HSE06 + spin-orbit coupling run on tetragonal Cd₄BeS₅ (space group I4̄), electrons as charge carriers finished: Seebeck coefficient at 600 K and a carrier concentration of 1e+18 cm⁻³ = -380 μV K⁻¹, Seebeck coefficient at 600 K and a carrier concentration of 1e+19 cm⁻³ = -193 μV K⁻¹, Seebeck coefficient at 600 K and a carrier concentration of 1e+20 cm⁻³ = -62 μV K⁻¹
Stillinger-Weber (force field) run on rhombohedral ordered CdS₀.₂₅Se₀.₅Te₀.₂₅ (space group R3m) finished: wavenumber of the lowest-lying optical phonon at the Brillouin zone centre (negative if imaginary) = 44.77 cm^-1
r2SCAN with HSE06 band edges run on cubic hafnium(IV) nitride, Li at an interstitial site, Δμ from equilibrium with the host's decomposition products finished: defect formation energy of the +1 charge state for E_F at the valence band edge = 4.05 eV, defect formation energy of the 0 charge state for E_F at the valence band edge = 5.99 eV
PBEsol + spin-orbit coupling run on A15 Mo3Pt (space group Pm-3n) finished: intrinsic resistivity at 300 K = 67.0 uOhm cm
r2SCAN run on VRh₃/H-terminated diamond(110) Schottky junction finished: interfacial energy = 1.38 J/m2
r2SCAN run on orthorhombic Zr₃PdN (space group Cmcm) finished: compression modulus = 163 GPa
MACE-MPA-0 (machine-learned potential) run on tetragonal LaNiGa₃ (space group I4mm) finished: wavenumber of the lowest-lying optical phonon at the Brillouin zone centre (negative if imaginary) = 79.95 cm^-1
r2SCAN+rVV10 run on monoclinic Sn₂H₂Cl₄ (space group P2₁/c), at 1 GPa finished: distance from hydrogen to the furthest atom in its first coordination sphere = 1.695 Å, ΔV/V = -7.629 %
r2SCAN run on monoclinic Ba₆O₅F (space group C2/m), evaluated at temperature T = 300 K finished: phonon frequency below which 50% of the heat is carried for a grain size of 100 nm = 54 cm^-1, phonon frequency below which 90% of the heat is carried for a grain size of 100 nm = 123 cm^-1
r2SCAN run on orthorhombic PbEuZr₂O₆ (space group Imm2) finished: distance to the convex hull = 52 meV/atom, cohesive energy per atom = 6.47 eV atom⁻¹, crystal density = 7.58 g/cm^3, ΔH_f (incl. SOC) = -3.095 eV atom⁻¹
CAM-B3LYP run on rhombohedral ordered Hg₀.₂Zn₀.₈S₀.₂Se₀.₈ (space group R3m) finished: volume = 23.7 Å3/atom
r2SCAN run on PtSb/ZnO(0001̄) Schottky junction finished: interfacial energy = 1.19 J/m2
Boltzmann equation in r2SCAN run on SrTi2Nb2O6 (space group P4/mmm) (remark: without scattering by electrons; metallic, and in good metals electrons carry most of the heat; the lattice part leaves out scattering by electrons, so may be too high) finished: maximum-to-minimum directional phonon thermal conductivity ratio at 300 K from the r²SCAN functional = 1.83, κ_lat along the lowest-conductivity axis (T = 300 K, r²SCAN) = 3.43 W/m·K, average lattice thermal conductivity at 300 K from the Boltzmann transport equation with r2SCAN = 5.34 W/m·K
r2SCAN run on orthorhombic SrLaCuSi₃ (space group Fmmm) finished: elastic tensor component C11 = 183 GPa, elastic tensor component C12 = 40.1 GPa, elastic tensor component C13 = 42.0 GPa, elastic tensor component C22 = 127 GPa, elastic tensor component C23 = 35.5 GPa, elastic tensor component C33 = 179 GPa
r2SCAN run on monoclinic ordered Sr₀.₂Ca₀.₈O (space group C2/m), ε_biax = -1.6% in the (001) plane finished: wavenumber of the lowest-lying optical phonon at the Brillouin zone centre (negative if imaginary) = 135.7 cm^-1, mean high-frequency relative permittivity = 3.540, polarization-averaged long-wavelength refractive index = 1.882
r2SCAN+rVV10 run on orthorhombic C₈H₇I₂NS₂ (space group Pna2₁) finished: volume = 14.5 Å3/atom
PBEsol run on hexagonal PrMgGa (space group P6̄2m) finished: compression modulus = 58 GPa
r2SCAN run on hexagonal CaZn₃Al₂ (space group P6/mmm) finished: electronic density of states at the Fermi level N(E_F) = 0.29 per eV per atom
r2SCAN+rVV10 run on monoclinic NaOsH₂Br₈ (space group C2/m) finished: largest on-site spin moment (sphere-integrated) = 1.68 Bohr magnetons
r2SCAN+rVV10 run on amorphous As29Sb10In9Se52 (remark: a learned potential made the glass) finished: harmonic phonon specific heat at 500 K = 0.288 J g⁻¹ K⁻¹, harmonic phonon specific heat at 600 K = 0.289 J g⁻¹ K⁻¹
r2SCAN run on hexagonal Laves phase LaOs₂ finished: interband imaginary permittivity ε″ at 0.5 eV = 57, interband imaginary permittivity ε″ at 0.75 eV = 72, interband imaginary permittivity ε″ at 1 eV = 57, interband imaginary permittivity ε″ at 1.25 eV = 46, interband imaginary permittivity ε″ at 1.5 eV = 41, interband imaginary permittivity ε″ at 2 eV = 32
r2SCAN run on tetragonal Mn₂Ni₉Ir (space group P4/mmm) finished: (ρλ)_max (worst transport axis) = 13.7 ×10⁻¹⁶ Ω m², current spin polarization = 55 %
r2SCAN+rVV10 run on trigonal LiCAF (LiCaAlF₆) (space group P3̄1c) finished: volume = 11.4 Å3/atom; vs measured: volume = 11.63 Å³/atom (diffraction)
r2SCAN run on chalcopyrite CuGaSe2 (space group I-42d), Ga 2p core level, reference: gallium, in space group 64 finished: binding energy with respect to the top of the valence band = 1117.50 eV, ΔBE = 1.10 eV, initial-state component of the XPS chemical shift = 0.39 eV, final-state contribution to the CLS = 0.70 eV